DFT results

When Sn7Ge3Pb2 in P3m1 is calculated with rVV10 (remark: doubtful: it includes the strain energy of another functional's geometry), the formation energy is 0.11 eV per atom. When Hf3AsN3 in P42/mnm is calculated with r²SCAN, the formation energy is -1.60 eV per atom. When Sc2Au2Zn15 in R-3m is calculated with r²SCAN, the formation energy is -0.25 eV per atom. We ran r²SCAN on Sc3Se2S in Immm and found that its formation energy is -1.94 eV per atom. When Nd4As3S in I4/mmm is calculated with r2SCAN+rVV10, the formation energy is -1.97 eV per atom. We ran r²SCAN on Hf2Ag3Au in P4mm and found that its formation energy is -0.15 eV per atom. We ran r2SCAN+rVV10 on MgSc2TaS6 in C2/m and found that its formation energy is -1.76 eV per atom. When hexagonal Ga2S3 is calculated with r²SCAN, the formation energy is -0.81 eV per atom. In experiments on Ga2S3 (Cc), the formation enthalpy is -516 kJ/mol (298 K, thermochemical tables). We ran r²SCAN on InSb2S4I in C2/m and found that its formation energy is -0.44 eV per atom. When Sn5STe4 in R-3m is calculated with N12, the formation energy is -0.27 eV per atom. When CsFeSbF6 in P1 is calculated with r2SCAN+U, the formation energy is -2.60 eV per atom. When ZrNi4B in P6/mmm is calculated with r²SCAN, the formation energy is -0.44 eV per atom. When Li3NpSb2Se6 in C2/m is calculated with r²SCAN, the formation energy is -1.05 eV per atom. We ran r²SCAN on GdPdHg in P-62m and found that its formation energy is -0.73 eV per atom. We ran r²SCAN on Pd2AgAl in P4/mmm and found that its formation energy is -0.63 eV per atom. When Ti11Ni4Ga9 in Cmmm is calculated with r²SCAN, the formation energy is -0.52 eV per atom.